Simulation summary

1. Ca8Al3 (P-1): r2SCAN average volume per atom 32 Å^3/atom
2. SrThAsP (R3m): r²SCAN+rVV10 average volume per atom 28 Å^3/atom
3. copper gallium germanide Cu9Ga2Ge (P4/mmm, #123): r2SCAN average volume per atom 12 Å^3/atom
4. calcium tungsten nitride Ca3W3N5 (P-1, #2): r2SCAN average volume per atom 15 Å^3/atom
5. barium silver phosphide BaAgP (P6_3/mmc, #194): r²SCAN+D3(BJ) average volume per atom 26 Å^3/atom [measured: volume = 25.76 Å³/atom (diffraction)]
6. indium sulfide InS (P6_3/mmc, #194): r²SCAN+rVV10 average volume per atom 26 Å^3/atom [measured: InS (Pnnm): volume = 23.29 Å³/atom (diffraction)]
7. Cl3 Cs4 F1 (Cmmm, #65): r²SCAN+rVV10 average volume per atom 37 Å^3/atom
8. rubidium uranium molybdenum oxide Rb2U3MoO12 (C2/m, #12): r²SCAN+U average volume per atom 18 Å^3/atom
9. barium strontium platinum germanide BaSrPtGe (R3m, #160): OFR2 average volume per atom 35 Å^3/atom
10. NaBO2 (Cc): r2SCAN average volume per atom 13 Å^3/atom [measured: NaBO2 (R-3c): volume = 11.08 Å³/atom (diffraction)]
11. lanthanum cobalt germanide LaCo6Ge6 (P6/mmm, #191): r2SCAN average volume per atom 14 Å^3/atom
12. rubidium gadolinium mercury sulfide RbGdHgS3 (Cmcm, #63): r²SCAN+rVV10 average volume per atom 27 Å^3/atom